Li2CdGeS4 [I-42m] | hybrid DFT (HSE06) | computed energy band gap: 3.45 eV; vs experiment: Li2CdGeS4 (Pmn21): optical gap = 3.1 eV (at an unstated temperature, by diffuse reflectance)
Ca2MoF8 [C2/m, monoclinic] | r²SCAN+U | effective mass of electrons: 2.00 m_0
Ag2PSe3 (silver hexaselenohypodiphosphate) [P2_12_12_1, orthorhombic], substitutional N impurity at the Se site, Wyck. 4a, frac. coords. 0.24 0.2 0.79 | r²SCAN with HSE06 band edges (remark: further charges may be stable) | (1−/0) CTL above the VBM: 0.38 eV | (1−/0) CTL below the CBM: 1.50 eV
ZrTiO4 [Pmn21] | SevenNet-0 (machine-learned potential) | E_form: -3.12 eV per atom; vs experiment: ZrTiO4 (alloy, Pbcn): formation enthalpy = -2024 kJ/mol, or -3.497 eV/atom (298 K, oxide-melt solution calorimetry)
C10H10Br4MnN2 [C2/c, monoclinic] | r²SCAN+rVV10 | AFM–PM transition temperature TN: 0.88 K | magnetic transition temperature (MFA): 2.6 K | asymptotic Curie temperature: -3.9 K | bandwidth of the spin-wave dispersion: 0.22 meV | maximum spin-wave velocity: 0.13 km/s | slowest spin-wave velocity vsw: 0.05 km/s
Ba2SnBiSb [Pmmn, orthorhombic] | r²SCAN+rVV10 | DOS at EF: 0.40 per eV per atom
LiAg2PS4 [I-42m, tetragonal], substitutional N impurity at the S site, under the most favorable growth conditions for the defect | r²SCAN with HSE06 band edges (remark: further charges may be stable) | formation energy with the Fermi level at midgap: 1.91 eV
ZrNi2Si2 [I4/mmm, tetragonal], +2.4% isotropic strain within the (001) plane | DFT (r2SCAN) | lowest zone-centre optic mode frequency (negative when imaginary): 153.8 cm⁻¹
Ba2Ag2SeS2 [C2/m, monoclinic] | r²SCAN+rVV10 (remark: without LO-TO splitting) | ω_max(Γ): 240 cm⁻¹
Y2Pd5Pt5 [Pmmm] | DFT (r2SCAN) | real dielectric function ε1(633 nm): -9.9 | ε2 at 633 nm: 20
RhTe on InAlAs2(001) | DFT (r2SCAN) | specific interface energy γi: 0.76 J m⁻²
KAsS2 [P-3m1, trigonal] | DFT (r2SCAN) | lowest zone-centre optic mode frequency (negative when imaginary): -76.78 cm⁻¹ | ε∞ (isotropic average): 9.170 | zero-frequency electronic refractive index (directional average): 3.028